Simulation summary

Calculations on the yttrium magnesium platinum silicide Y3Mg3PtSi2 in P-62m with r²SCAN yield a reflectance at 450 nm of 52 %, a reflectance at 550 nm of 45 %, a reflectance at 633 nm of 53 % and a reflectance at 650 nm of 54 %.
In experiments on SeO3 (P-421c) at ambient pressure, a = 9.636, c = 5.28 Å (diffraction) and the density is 3.44 g/cm³. With r2SCAN+D3(BJ), we obtain for selenium(VI) oxide (SeO3) in P-42_1c (at 2 GPa) an a-axis lattice constant of 9.407 angstrom, a c-axis length of 4.848 angstrom, a volumetric mass density of 3.932 g/cm^3 and an average nearest-neighbour interatomic distance of 1.639 angstrom.
Calculations on a thin film exposing the (11-20) face of V3PO7 (about 8 Å thick (on the ordered crystal's own axes), with Ti for the outermost V) with HSE06 yield a maximum atom-resolved spin moment of 2.194 Bohr magnetons.
With r2SCAN+rVV10, we obtain for C18H15NO6 in P-1 a C–H nearest-neighbor distance of 1.08 angstrom, a C–O nearest-neighbor distance of 1.21 angstrom, an O–N nearest-neighbor distance of 1.22 angstrom and a C–C nearest-neighbor distance of 1.38 angstrom.
Calculations on the silver vanadium fluoride AgVF6 in P4_2/mcm with r²SCAN (remark: has imaginary modes; without LO-TO splitting) yield an ω_max(Γ) of 718 1/cm.
Calculations on the Co-Ni compound Co2Ni in I4_1/amd with r²SCAN yield an unscreened plasma energy of the conduction electrons of 6.54 eV, a minimum unscreened ħω_p over polarizations of 6.30 eV, a lowest plasmon energy of 11.85 eV, a localized surface plasmon resonance quality factor −ε1/ε2 at 633 nm of 0.48, a total solar absorptance of an opaque surface of 29 % and a daylight transmittance of a 10 nm film of 21 %.
With PBEsol, we obtain for the platinum zinc nitride Pt6Zn2N in P4/mmm an elastic stiffness constant C33 of 265.5 GPa, an elastic stiffness constant C44 of 35.82 GPa, a Voigt-Reuss-Hill Poisson ratio ν_VRH of 0.418, an isotropic aggregate VP of 4.025 km s⁻¹, a speed of sound (shear waves, polycrystal) of 1.508 km s⁻¹ and a Debye temperature derived from elastic moduli of 210.1 K.
Calculations on Ba2MgFe2B2P4O18 in P1 with r2SCAN+U yield an avg. Bader vol. (Ba) of 23.7 Å3, an avg. Bader vol. (Mg) of 4.8 Å3, an avg. Bader vol. (Fe) of 11.3 Å3, an avg. Bader vol. (B) of 1.2 Å3, an avg. Bader vol. (P) of 2.8 Å3 and an avg. Bader vol. (O) of 14.6 Å3.
With r²SCAN, we obtain for BaGa2Sn6 in P4/mmm a Ba 5d partial density of states at the Fermi level per eV per Ba atom of 0.39, a Ga 4s partial density of states at the Fermi level per eV per Ga atom of 0.12, a Ga 4p partial density of states at the Fermi level per eV per Ga atom of 0.28, a Sn 5s partial density of states at the Fermi level per eV per Sn atom of 0.087 and a Sn 5p partial density of states at the Fermi level per eV per Sn atom of 0.37.
Calculations on Ta2Ru3Rh3 in Pmmm with r²SCAN yield a C44 of 208 GPa, a C55 of 214 GPa and a C66 of 200 GPa.
Calculations on Si on N's site in C11H10Cu2I2N2S in P-1 (site 2i at 0.13 0.42 0.38, in equilibrium with the phases into which the crystal would decompose) with r2SCAN+rVV10 with HSE06 band edges yield a formation energy ΔEf with the Fermi level at the center of the bandgap of 3.14 eV.
With r2SCAN, quasi-harmonic to first order, we obtain for the titanium vanadium gallium carbide TiVGaC in P6_3mc an αc (300 K, r²SCAN) of 5.2 ppm/K.
Calculations on the lutetium iron phosphide LuFe4P2 in P4_2/mnm (double counting: fixed, bands: r2scan, kelvin: 600) with r2SCAN+DMFT at 600 K with a fixed double counting yield a magnetic-ion character at the poorer band edge in DMFT, set to 0 if gapless or if a wide band determines the gap of 0.00 %.
With HSE06, we obtain for Ba2HfO4 in I4/mmm (at 15 GPa) a G_VRH of 70.64 GPa, a VRH Young's modulus of 188.7 GPa, an elastic stiffness constant C11 of 363.5 GPa, an elastic stiffness constant C12 of 101.1 GPa, an elastic stiffness constant C13 of 115.6 GPa and an elastic stiffness constant C44 of 37.42 GPa.
With r2SCAN+rVV10, we obtain for the (11-20) facet of ordered Mg0.2Cd0.8S in R3m (MgCd4S5-terminated, with MgCd4S5 beneath) a calculated surface band gap of 1.77 eV.
Calculations on the (01-15) surface of Ti4CN3 in R-3m (ending in N over Ti, N, Ti and C) with r²SCAN yield a work function φ of 3.80 eV.
Calculations on the Nb-Mn-Co compound NbMnCo4 in F-43m with r2SCAN+SOC yield a Nb orbital moment for magnetization along the a axis of -0.022 Bohr magnetons, a Mn orbital moment for magnetization along the a axis of 0.019 Bohr magnetons and a Co orbital moment for magnetization along the a axis of 0.078 Bohr magnetons.
Calculations on the Th-Pd-Pb compound ThPd6Pb in P4/mmm with r²SCAN yield an unscreened plasma energy of the conduction electrons of 3.47 eV, a minimum unscreened ħω_p over polarizations of 3.13 eV, a lowest plasmon energy of 9.98 eV, a total solar absorptance of an opaque surface of 45 %, a daylight transmittance of a 10 nm film of 18 % and a hyperbolic spectral bandwidth Δ(ħω) of 0.00 eV.
With r2SCAN+U, we obtain for the rubidium uranium fluoride RbUF5 in P2_1/c a valence band edge splitting ΔEv between spin channels of 3.31 eV and an opposite-spin conduction band edge above the CBM of 0.93 eV.
With r²SCAN, we obtain for AgZn2BO4 in I-42m a dE_g/dP of 20.7 meV/GPa, a calculated bandgap volume deformation potential αV of -3.28 eV, a calculated aV (lowest direct gap) of -4.20 eV and a bulk modulus B of 158 GPa.
Calculations on the cesium phosphide Cs3P2 in C2/c with r2SCAN+rVV10 yield an avg. Bader vol. (Cs) of 37.8 Å3 and an avg. Bader vol. (P) of 36.6 Å3.
With r2SCAN+rVV10, we obtain for the francium gallium phosphide FrGaP in Immm an interband absorption onset energy of 0.76 eV, a total solar absorptance of an opaque surface of 76 %, a daylight transmittance of a 10 nm film of 69 %, a hyperbolic spectral bandwidth Δ(ħω) of 0.05 eV and an interband ε2 averaged over 800–2500 nm of 2.4.
Calculations on CH7N7O4 in Pc with r2SCAN+rVV10 yield an occupation n_2p per C atom of 1.8, an occupied C 2p band centre relative to the VBM of -6.34 eV, an occupation n_1s per H atom of 0.5, an occupied H 1s band centre relative to the VBM of -7.56 eV, an occupation n_2p per O atom of 4.4 and an occupied O 2p band centre relative to the VBM of -3.64 eV.
Calculations on Bi6AtO12 in R-3 with r2SCAN+rVV10 yield a conduction-band density-of-states effective mass of 3.9 m_0, a Nc at 300 K of 1.9e+20 cm⁻³, an E(next same-spin CB) − E(lowest CB) of 2.45 eV, an opposite-spin CB edge relative to the overall CB minimum of 2.51 eV, an effective hole mass of 4.3 m_0 and a valence-band density-of-states effective mass of 5.2 m_0.